First-principles data

GGA-PBEsol gives trigonal ordered Ga0.5Al0.5As in P3m1, no. 156 a calculated minimum vertical band gap of 0.706 eV.
a calculation of effective masses (r2SCAN on HSE06's structure, without spin-orbit coupling) gives orthorhombic TlCuZrS3 in Cmcm, no. 63 an average hole effective mass of 0.75 m₀, a conduction-band density of states effective mass of 1.15 m₀, an electron effective mass in the lightest direction of 0.34 m₀, a heaviest principal electron mass of 3.32 m₀, a vertical energy gap from the conduction band edge to the next band up of 0.23 eV and a DOS effective mass m_d* for holes of 1.83 m₀.
GGA-PBE gives orthorhombic SrRu2GeB in F222, no. 22 a crystallographic density D_x of 6.77 g/cc, a decomposition energy ΔE_d (compound minus competing phases) of 77 meV per atom, a cohesive energy E_c of 5.36 eV per atom and a N(E_F) of 0.38 per eV per atom.
r2SCAN+U predicts that triclinic Cs3NiO2(CO3) in P-1, no. 2 has a volume per atom of 23.2 Å3/atom.
GGA-PBEsol predicts that α-Zr in P63/mmc (+2.4% uniaxial strain along [11-20]) has a volume per atom of 22.6 Å3/atom. Experiment gives unstrained Zr (P63/mmc) a volume of 23.28 Å³/atom (diffraction).
r²SCAN predicts that hexagonal TbCuGe in P6_3/mmc, no. 194 (nonmagnetic calculation) has a crystallographic density D_x of 8.53 g/cc and a N(E_F) of 0.265 per eV per atom.
CHGNet 0.3.0 (machine-learned potential) predicts that AgCu7PbN3 in Cm (middle pair) (remark: doubtful: the cells may differ in a second way, such as a distortion that only some of them made, so their differences needn't come from the stated change) has an energy change ΔE on forming the pair from isolated defects of -0.356 eV.
r2SCAN+rVV10 predicts that tetragonal Ag2HgSiTe4 in P-42m, no. 111 has a crystallographic density D_x of 6.38 g/cc, a decomposition energy ΔE_d (compound minus competing phases) of 33 meV per atom and a cohesive energy E_c of 2.81 eV per atom.
r²SCAN gives orthorhombic Cr2NiB2 in Immm, no. 71 (nonmagnetic calculation) a B_0 of 304 GPa.
r2SCAN+rVV10 gives a nanosheet of CdCl2-type CoCl2 (thickness of 2 layers) a cleavage energy of 0.23 J m-2.
PET-OMAD-S (machine-learned potential) gives tetragonal In2GaPSb2 in I-4m2, no. 119 a C44 of 32.51 GPa, a Poisson's ratio from the Hill-averaged bulk and shear moduli of 0.289, a Vickers hardness (empirical model) of 3.720 GPa, a polycrystalline longitudinal sound velocity of 3.914 km s⁻¹, a polycrystalline transverse sound velocity of 2.133 km s⁻¹ and a Debye temperature (elastic) of 229.7 K.
GGA-PBE gives NaCl-type NaH a volume per atom of 14.3 Å3/atom. Experimentally, it has a volume of 14.53 Å³/atom (diffraction).